Simulation summary

formula, symmetry, system, functional, remark, result, measured
antifluorite lithium telluride, -, 4.5 GPa, DFT-PBEsol, without LO-TO splitting, highest Γ-point phonon frequency 363 cm^-1, -
magnesium aluminate spinel, -, uniaxial strain ∥ [001]: -1%, DFT-PBEsol, -, "softest optical mode frequency at q = 0 (negative if unstable) 251.0 cm^-1; isotropic average of the lattice thermal conductivity tensor at 300 K 34.70 W/(m K); phonon thermal conductivity perpendicular to the c-axis at 300 K 34.17 W/(m K); κL,c(300 K) 35.76 W/(m K); isotopically pure lattice thermal conductivity κ_pure at 300 K, averaged over x, y and z 35.10 W/(m K)", "unstrained MgAl2O4 (Fd-3m): thermal conductivity 15 W/(m K) (ceramic); unstrained MgAl2O4 (spinel, Fd-3m): thermal conductivity 14.6 W/(m K) (298 K), thermal conductivity 15.1 W/(m K) (ceramic)"
pyrochlore tungsten(VI) oxide, -, -, DFT-r2SCAN, -, formation energy per atom -2.26 eV/atom, "WO3 (yellow, P21/c): formation enthalpy -840 kJ/mol (298 K)"
Sn2Mg3S2, R-3m, -, DFT-r2SCAN, without LO-TO splitting, highest Γ-point phonon frequency 378 cm^-1, -
Mn3TeCl4, R-3m, -, r²SCAN+U+rVV10, the magnetic order is undecided, maximum atomic magnetic moment μ_max 4.54 μ_B; net magnetization 0.31 T; min(E_non-FM) − EFM -31 meV per magnetic atom, -
Mn2GeN4, Fd-3m, -, DFT-r2SCAN, -, maximum atomic magnetic moment μ_max 2.52 μ_B; net magnetization 0.00 T; min(E_non-FM) − EFM -44 meV per magnetic atom, -
LaTlSe4, P4/n, "gap: HSE06, wavelength: 589, thickness: 500", "an independent-particle absorption spectrum (r²SCAN, shifted to HSE06's gap)", -, computed offset of the absorption edge above Eg 0.73 eV; polarization anisotropy of the absorption onset 0.08 eV; α at λ = 589 nm 0.00 per μm; photovoltaic efficiency limit for an absorber thickness of 500 nm 11.0 %; refractive index at a wavelength of 589 nm 3.27; Δn(589 nm) 0.445, -
lithium hexafluoroferrate (Li3FeF6), R3, -, PBE+U, -, volumetric mass density 3.03 g cm⁻³, -
Al3Cu5Li12, Pmm2, spin-unpolarized, DFT-PBE, -, volumetric mass density 2.53 g cm⁻³; cohesion energy 2.45 eV/atom; DOS(EF) 0.37 per eV per atom, -
ScCu4In, F-43m, -, DFT-PBE, -, volumetric mass density 7.70 g cm⁻³; decomposition energy ΔEd (compound minus competing phases) -55 meV atom⁻¹; cohesion energy 3.69 eV/atom; DOS(EF) 0.08 per eV per atom, -
lithium hexachloroniobate (LiNbCl6), R-3, uniaxial strain ∥ [0001]: -2.4%, GW (G0W0 from PBE), -, computed minimum direct band gap 3.823 eV, -
FeSnS3, Cc, -, DFT-r2SCAN, -, volumetric mass density 4.53 g cm⁻³; decomposition energy ΔEd (compound minus competing phases) 84 meV atom⁻¹; cohesion energy 3.79 eV/atom, -
PdMgTe, F-43m, -, DFT-r2SCAN, -, volume 21.4 Å³ per atom, -
Pd5Br2Cl8, C2/m, -, r²SCAN+rVV10, -, volume 22.6 Å³ per atom, -
Al2CaSiO6, P21/c, -, DFT-r2SCAN, -, volume 10.5 Å³ per atom, -
Mo3W3C4, P-6m2, -, DFT-r2SCAN, -, volume 11.7 Å³ per atom, -
TiNa2Br6, P-31m, -, r²SCAN+rVV10, -, net magnetization 0.00 μB/atom, -
weberite-type TaY3O7, C2221, -, DFT-r2SCAN, -, formation energy per atom -3.71 eV/atom, -
Ga2AlN3, I-4m2, -, DFT (LDA), -, volume 10.8 Å³ per atom, -
WAlO4, C2/m, -, DFT-HSE06, -, net magnetization 0.00 μB/atom, -
bcc molybdenum, -, -, SevenNet-l3i5 (machine-learned potential), -, volume 15.9 Å³ per atom, volume 15.57 Å³/atom (diffraction)
Pb5STe4, I4/mmm, -, PW91, -, computed bandgap energy 0.49 eV, -
Ni2Mg, Fd-3m, -, DFT-r2SCAN, -, maximum atomic magnetic moment μ_max 0.33 μ_B; net magnetization 0.18 T; absolute DOS spin polarization at EF 34 %; min(E_non-FM) − EFM 5 meV per magnetic atom, -
Ru3V, P63/mmc, -, DFT-r2SCAN, -, modulus of rigidity 110 GPa; Young's modulus E 294 GPa, -